1. CrZn2S4 (Aem2): rev-vdW-DF2 volume 20.9 Å³ per atom
2. CuLaBaS2Se (Cmcm): SevenNet-l3i5 (machine-learned potential) volume 26.9 Å³ per atom
3. Sn3Ge8C (P3m1): LDA volume 22.7 Å³ per atom
4. olivine-type MnCaGeO4: r2SCAN+U volume 13.5 Å³ per atom
5. Ba3BP3O12 (Ibca): r2SCAN volume 14.9 Å³ per atom [measured: volume 14.70 Å³/atom (diffraction)]
6. Mg2BeTe2Se (Cm): r2SCAN volume 27.6 Å³ per atom
7. NbHfAs (Pnma): r2SCAN volume 17.9 Å³ per atom
8. ZnV5 (Cmmm): r2SCAN volume 13.3 Å³ per atom
9. TaLi4O4 (I4/m): r2SCAN volume 10.6 Å³ per atom
10. NiTi2HfSi4 (Pm): r2SCAN volume 14.6 Å³ per atom
11. Al3LaSiC4 (Cm): HSEsol volume 12.2 Å³ per atom
12. YSi2TaO8 (I-4): r2SCAN+rVV10 volume 9.9 Å³ per atom
13. Ga2Mg (R-3m): TM volume 20.6 Å³ per atom [measured: Ga2Mg (P63/mmc): volume 19.01 Å³/atom (diffraction)]
14. paramontroseite VO2 (Pnma): HSE06 volume 10.7 Å³ per atom [measured: volume 11.21 Å³/atom (diffraction)]
15. ZnBeTe2 (R3m), +2.4% (0001) biaxial strain: mBEEF volume 26.6 Å³ per atom
16. Pb7SSe4Te2 (R-3m), +0.8% uniaxial strain along [11-20]: r2SCAN volume 30.6 Å³ per atom
17. ZnCd3O4 (P-43m): vdW-DF3-opt1 volume 15.1 Å³ per atom
18. Cr2HfSiC4 (P3m1): optPBE-vdW volume 11.8 Å³ per atom
19. Ag2SeS (Cm): r2SCAN volume 20.7 Å³ per atom
20. ScY2Li3Te6 (C2/m): r2SCAN+rVV10 volume 27.6 Å³ per atom
21. Ti3AlS6 (P-1): r2SCAN volume 17.9 Å³ per atom
22. C13H14Cl2F6N3P (P-1): r2SCAN+rVV10 volume 10.1 Å³ per atom
23. TiMnCo4 (F-43m): MACE-MPA-0 (machine-learned potential) volume 12.3 Å³ per atom
24. NiFeMo3N (P213): r2SCAN volume 12.3 Å³ per atom